Simulation summary

Crystal, Space group, Case, Method, Remark, Result, measured
Ta2MgEu3O9, P-3m1, -, r2SCAN, -, site moments (Ta) 0.03 μB, -
Sn4Cu2Ca3, C2/m, -, r2SCAN, -, states at the Fermi level per eV per atom of its element (Ca 3d) 0.27; states at the Fermi level per eV per atom of its element (Cu 3d) 0.12; states at the Fermi level per eV per atom of its element (Sn 5s) 0.029; states at the Fermi level per eV per atom of its element (Sn 5p) 0.44, -
BiAu6Pd5, Immm, -, r2SCAN, -, mean Bader charge (Pd) 0.02 e; mean Bader charge (Au) -0.15 e; mean Bader charge (Bi) 0.80 e, -
MoCrBi2O6, R3, -, r2SCAN, -, formation energy -1.64 eV per atom, -
Te2SO7 (100) surface, Pmn21, "O termination above Te, from the bulk band edges", r²SCAN+rVV10, -, surface ionization energy 7.12 eV, -
aluminum tetraoxycarbide, Cmc21, "Cr_Al (site 2 of 3), 1 in 24", HSE06, -, computed widest gap near the Fermi level 3.160 eV; computed gap between filled and empty levels 3.160 eV; net spin moment of the cell 3 μB; largest spin moment on one atom 2.531 μB, -
Ca3Rh4Sn13, Pm-3n, -, r2SCAN, -, mean Bader basin volume (Ca) 14.4 Å³; mean Bader basin volume (Rh) 22.0 Å³; mean Bader basin volume (Sn) 25.6 Å³, -
Zn2NiZr, Pmmn, -, r2SCAN, -, mean Bader basin volume (Zr) 14.7 Å³; mean Bader basin volume (Ni) 16.5 Å³; mean Bader basin volume (Zn) 14.8 Å³, -
Sc5Ge4, Cmce, -, r2SCAN, -, shear modulus 40 GPa; Young's modulus 104 GPa, -
BaAgScS3, Pnma, Sc on Ba's site, r²SCAN with HSE06 band edges, further charges may be stable, transition level above valence band (+1/0) 1.62 eV; transition level below conduction band (+1/0) 0.26 eV, -
FrClF4, C2/c, -, r2SCAN, -, hole mass (at 6° from c) 7.2 m_e; hole mass (along b) 18 m_e; hole mass (at 6° from the normal to the bc plane) 31 m_e, -
wakefieldite (yttrium orthovanadate), -, -, r2SCAN, -, elastic constant (C11) 252 GPa; elastic constant (C12) 49.3 GPa; elastic constant (C13) 88.1 GPa; elastic constant (C33) 321 GPa; elastic constant (C44) 49.2 GPa; elastic constant (C66) 17.6 GPa, "C11 244.5 GPa (zircon, 300 K, ultrasonic), C12 48.9 GPa, C13 81.2 GPa, C33 313.7 GPa (zircon, 300 K, ultrasonic), C44 48.2 GPa (zircon, 300 K, ultrasonic), C66 16.2 GPa (zircon, 300 K, ultrasonic)"
VCoRuZn, F-43m, -, r2SCAN, -, "electrons per atom (filled shells, V 3d) 3.9; band centre from the Fermi level (filled shells, V 3d) -2.45 eV; electrons per atom (filled shells, Co 3d) 7.9; band centre from the Fermi level (filled shells, Co 3d) -1.97 eV; electrons per atom (filled shells, Ru 4d) 7.6; band centre from the Fermi level (filled shells, Ru 4d) -2.77 eV", -
ZrCuTlTeS2, Cmcm, -, r²SCAN+rVV10, -, plasma frequency 0.82 eV; rms Fermi velocity 2.89 ×10⁵ m/s; resistivity times mean free path 225 ×10⁻¹⁶ Ω m²; lowest plasma frequency 0.28 eV; highest plasma frequency 1.05 eV; resistivity times mean free path along best axis 155 ×10⁻¹⁶ Ω m², -
Al3Au4Cu, I4/mmm, -, r2SCAN, -, states at Fermi level with spin-orbit coupling 0.21 per eV per atom, -
Al2MgBaSi, Imm2, -, r2SCAN, -, elastic constant (C11) 87.6 GPa; elastic constant (C12) 25.4 GPa; elastic constant (C13) 32.1 GPa; elastic constant (C22) 109 GPa; elastic constant (C23) 36.3 GPa; elastic constant (C33) 96.9 GPa, -
ZnBeSe2, I-42d, electrons, r²SCAN with spin–orbit coupling, -, "highest power factor over relaxation time (with a coefficient of at least 100 microvolt per K, 300 K) 4.9 ×10¹⁰ W/(m K² s); highest power factor over relaxation time (with a coefficient of at least 100 microvolt per K, 600 K) 28 ×10¹⁰ W/(m K² s)", -
DyBi₂O₄I, P4/mmm, substitutional Fe on the Dy site, r²SCAN with HSE06 band edges, 4f levels left out, transition level above valence band (0/-1) 1.60 eV; transition level below conduction band (0/-1) 0.57 eV, -
GaZn3Ti2, Pmm2, -, r2SCAN, -, field gradient Vzz (Ga) 6.37 ×10²¹ V/m²; field gradient's asymmetry (Ga) 0.06; quadrupole coupling size (Ga) 26.3 MHz; highest NQR line (Ga) 13.2 MHz, -
I4/mmm In(001) on I-43d Bi4Ge3O12(100), -, -, r²SCAN+rVV10 with HSE06 band edges, this method failed a lab check: a barrier's change between two metals on one substrate, hole barrier 3.07 eV, -
Ga2Si2O7 (010) surface, P-1, -, r2SCAN, -, surface energy 0.51 J/m², -
SnZr2Ag, I4/mmm, -, MACE-MPA-0 (machine-learned potential), -, shear modulus (Hill average) 38.77 GPa; Young's modulus (Hill average) 103.7 GPa; elastic constant C11 140.2 GPa; elastic constant C12 78.26 GPa; elastic constant C13 94.62 GPa; elastic constant C33 142.2 GPa, -
NiTbP2, I-4m2, -, r2SCAN, -, formation energy -1.16 eV per atom, -
Mn2Ti3O8, C2/m, -, r²SCAN+U, -, energy above hull 35 meV/atom; density 4.29 g/cm³, -
Mg4SnGe, R-3m, holes, r²SCAN with spin–orbit coupling, "The undoped crystal's own electrons and holes change the coefficient by 10 μV/K or more up to 10¹⁹ per cm³ at 300 K, up to 10¹⁹ at 600 K and up to 10²⁰ at 900 K, and the second set's often at heavier doping and lower temperature too. Those values, of which some even have their sign reversed, hang on the gap, and on giving electrons and holes the same relaxation time. r2SCAN usually makes a gap too narrow. HSE06 gives these bands a gap of 0.13 eV", Seebeck coefficient at 600 K (doping 1e+18 per cm³) -51 μV/K; Seebeck coefficient at 600 K (doping 1e+19 per cm³) 28 μV/K; Seebeck coefficient at 600 K (doping 1e+20 per cm³) 156 μV/K; Seebeck coefficient at 600 K (doping 1e+21 per cm³) 65 μV/K, -
AlSc4Mg3, P4/mmm, -, optB86b-vdW, -, formation energy -0.15 eV per atom, -
IrAgF5, C2/c, -, HSE06, -, computed least direct gap 2.07 eV, -
MgI2·8H2O, Cmce, -, r²SCAN+rVV10, -, energy above hull 3 meV/atom; cohesive energy 3.54 eV/atom; density 2.26 g/cm³; formation energy with spin-orbit coupling -1.138 eV/atom, MgI2(H2O)8 (phase not stated): density 2.1 g/cm³
C14H14N12O6Zn, P-1, -, r²SCAN+rVV10, -, electron density of states mass 18 m_e; effective density of conduction states at 300 K 1.9e+21 per cm³; distance to the next conduction band 0.06 eV; hole mass 8.9 m_e; hole density of states mass 9.2 m_e; effective density of valence states at 300 K 7e+20 per cm³, -
Hg4ZnS4Te, Imm2, -, LDA, -, volume 25.1 Å³ per atom, -
AuNiAgO4, Imma, -, HSE06, -, computed least direct gap 0.50 eV, -
P4/nmm CaHCl(001) on I-42d CuBSe2(101), -, -, r²SCAN+rVV10 with HSE06 band edges, -, valence offset (film less substrate) -2.43 eV; conduction offset (film less substrate) 0.151 eV, -